trigonal HfNbTe4 (P-3m1, no. 164)
functional: HSE06
size of the largest magnetic moment inside any niobium atomic sphere: 0.62 μ_B

hexagonal Ti2AlC(0001)/cubic Pd3Sn(111) junction
functional: r²SCAN+rVV10
separation work: 4.19 J/m^2
smallest cross-interface atomic separation: 2.45 Å
Φ(Ti2AlC) − Φ(Pd3Sn): -0.01 eV

orthorhombic dirubidium pentasulfide (P212121, no. 19), temperature: 300 K
functional: r²SCAN+rVV10
size of cubic forces relative to harmonic forces in per cent for classical thermal motion: 24
four-phonon share of heat-carrying phonon scattering in per cent: 19
wave-like tunneling share of κ_L in percent: 37

orthorhombic niobium oxide trifluoride (Cmcm, no. 63)
functional: r²SCAN+rVV10 and r²SCAN
frequency of the strongest IR mode: 553 cm⁻¹
integrated molar absorption coefficient of the strongest IR band: 1832 km/mol
summed IR intensity ΣI_IR: 5956 km/mol
highest polar LO phonon frequency: 1031 cm⁻¹

orthorhombic Cu3SeS2 (Cmcm, no. 63)
functional: r2SCAN
unscreened Drude plasma energy: 3.40 eV
lowest principal unscreened plasma frequency: 1.23 eV
lowest-energy plasmon: 1.81 eV
optical transparency window width ΔE above the plasmon: 0.36 eV
solar absorptance α_s (opaque): 60 %
fraction of daylight transmitted by a 10-nm-thick film: 64 %

rhombohedral AgGaAl2 (R-3m, no. 166)
functional: r2SCAN
average atomic basin volume of silver from Bader analysis: 20.8 Å^3
average atomic basin volume of gallium from Bader analysis: 20.4 Å^3
average atomic basin volume of aluminum from Bader analysis: 12.6 Å^3

BeZn5S4Te2 (Cm)
functional: r2SCAN
static dielectric constant: 9.6

amorphous Al0.8Hf0.2O0.64N0.64
functional: r²SCAN+rVV10
remark: a learned potential made the glass
density: 4.863 g/cm³
modulus of elasticity: 184.398 GPa
mean number of nearest neighbours around a cation: 4.594
average nearest-neighbor bond length: 1.928 Å
formation energy: -2.300 eV per atom

orthorhombic Sr3V2H2O5 (Immm, no. 71), temperature: 600 K
functional: r2SCAN
frequency below which phonons contribute 50% of κ_L: 72 cm⁻¹
frequency below which phonons contribute 90% of κ_L: 396 cm⁻¹

Er6MnBi2 (P-62m), (0001) surface, ending in Er3Mn over Er3Bi2 and, on the other side, ending in Er3Bi2 over Er3Mn
functional: r²SCAN+rVV10
avg. surface energy γ_s: 1.29 J/m^2
half the trace of the mean surface stress tensor (tensile positive): 1.2 N/m

orthorhombic Ca2VO4Cl (Pbcm, no. 57), temperature: 600 K
functional: r2SCAN
lattice thermal conductivity (κ_l) along [100]: 1.1 W/m·K
b-direction phonon thermal conductivity k_ph: 1.7 W/m·K
κ_L,c: 1.3 W/m·K

Hf2CSb (R-3m)
functional: r2SCAN
DOS(E_F) (with SOC): 0.46 per eV per atom

tetragonal CdSiN2 (I-42d, no. 122), -2.4% (001) biaxial strain
functional: HSE06
lattice constant a: 4.680 Å
unit-cell parameter c: 8.441 Å
density: 6.055 g/cm³
average nearest-neighbor distance: 1.867 Å
minimum first-shell coordination distance d_min of Cd: 2.246 Å
longest Cd–neighbour distance in the first coordination sphere: 2.246 Å

monoclinic Ca2Zr3O8 (C2/m, no. 12), Li substitutional on Ca (Li_Ca)
functional: DD-RSH-CAM
remark: further charges may be stable
E(-1/0) - E_VBM: 2.23 eV
E_CBM - E(-1/0): 4.79 eV

CaGd2O4 (Cmcm)
functional: r2SCAN
Gd 5d orbital occupancy per atom: 1.3
DOS-weighted average of E − E_VBM over occupied Gd 5d states: -2.08 eV
Gd 4f orbital occupancy per atom: 7.1
DOS-weighted average of E − E_VBM over occupied Gd 4f states: -2.03 eV
O 2p orbital occupancy per atom: 5.0
DOS-weighted average of E − E_VBM over occupied O 2p states: -1.52 eV

orthorhombic Mg5Rh2Ag (Pbam, no. 55)
functional: r2SCAN
hyperbolic spectral bandwidth Δ(ħω): 0.00 eV
mean imaginary dielectric constant ε₂ due to interband transitions at wavelengths of 800 to 2500 nm: 33

paraelectric SbSI (Pnma)
functional: r²SCAN+rVV10
theoretical min. direct gap: 1.97 eV
theoretical fundamental gap including spin–orbit effects: 1.66 eV
experiment: smallest direct gap = 1.88 eV (paraelectric, along c, 298 K, E parallel to c, absorption edge), band gap = 1.89 eV (paraelectric orthorhombic Pnma, single crystal, 300 K, optical absorption spectroscopy)

orthorhombic Pt5Cu (Cmmm, no. 65)
functional: BLYP
cell volume per atom: 16.0 Å³ per atom

NiPt3 (I4/mmm)
functional: r2SCAN
cell volume per atom: 14.3 Å³ per atom

tetragonal ditantalum boride (I4/mcm, no. 140), (110) face, Ta-terminated, with 2 B beneath and, on the other side, terminated by 2 Ta, with Ta beneath
functional: r2SCAN
avg. surface energy γ_s: 3.64 J/m^2
half the trace of the mean surface stress tensor (tensile positive): 3.2 N/m

tetragonal Sc5Ir4Si10 (P4/mbm, no. 127)
functional: r2SCAN
density of electronic states at ε_F: 0.37 per eV per atom

monoclinic In4Se3S (Pm, no. 6), two-dimensional structure, 1 layer thick
functional: HSE06+D3
energy of cleavage: 0.19 J/m^2

RhZn (Pm-3m), (110) surface, 18.9 Å film
functional: r2SCAN
average nearest-neighbor distance: 2.572 Å
slab thickness between the outermost nuclei: 17.00 Å
shortest interatomic distance d_min: 2.538 Å

monoclinic In2MoO4(TeO3)2 (P21/c, no. 14), Mo antisite on the Te site (Mo_Te), 4e site (0.39, 0.23, 0.76)
functional: HSE06
E(+1/+2) - E_VBM: 1.98 eV
E_CBM - E(+1/+2): 1.94 eV
E(0/+1) - E_VBM: 2.67 eV
E_CBM - E(0/+1): 1.25 eV
E(-1/0) - E_VBM: 2.99 eV
E_CBM - E(-1/0): 0.93 eV

fluorite-type PtSn2 (Fm-3m), Au substituting for Pt, 1 in 8
functional: BEEF-vdW
substitutional energy: 1.05 eV

monoclinic Ba3NiTe4 (P21/c, no. 14)
functional: r2SCAN
cell volume per atom: 38.4 Å³ per atom

monoclinic ZnIn2Te2S2 (C2, no. 5)
functional: r²SCAN+rVV10
DOS-weighted average of E − E_VBM over occupied Te 5s states: -10.84 eV
Te 5p orbital occupancy per atom: 4.5
DOS-weighted average of E − E_VBM over occupied Te 5p states: -2.31 eV
S 3p orbital occupancy per atom: 4.8
DOS-weighted average of E − E_VBM over occupied S 3p states: -2.99 eV

rhombohedral Nb6Zn7 (R-3m, no. 166), (10-11) face, Nb-terminated, with Zn beneath and, on the other side, Nb-terminated, with 2 Zn beneath
functional: r2SCAN
avg. surface energy γ_s: 2.19 J/m^2
half the trace of the mean surface stress tensor (tensile positive): 1.8 N/m

WOCl4 (I4)
functional: HSE06
cell volume per atom: 29.9 Å³ per atom
experiment: volume = 23.94 Å³/atom (diffraction)

orthorhombic Y3Al3Ge2 (Cmcm, no. 63)
functional: r2SCAN
electric field gradient V_zz at Ge: 5.20 ×10²¹ V/m²
Ge quadrupolar asymmetry parameter η_Q: 0.24
Ge quadrupolar coupling constant C_Q (absolute value): 24.6 MHz
maximum germanium nuclear quadrupole resonance (NQR) frequency: 4.09 MHz

cubic TaMnFeSn (F-43m, no. 216), temperature: 300 K
functional: r2SCAN
κ_ph: 11 W/m·K
monoisotopic lattice thermal conductivity: 12 W/m·K
κ_ph with boundary scattering for 100 nm grains: 7.7 W/m·K
phonon thermal diffusivity D_ph: 4.5 mm²/s
constant-volume heat capacity: 2.56 MJ/(m³ K)
heat-capacity-weighted anharmonic phonon linewidth as a percentage of frequency: 0.64

dehydrated dioptase (copper(II) metasilicate)
functional: r2SCAN
mean on-site force constant Φ_ii of Cu: 247 N/m
mean on-site force constant Φ_ii of Si: 728 N/m
mean on-site force constant Φ_ii of O: 342 N/m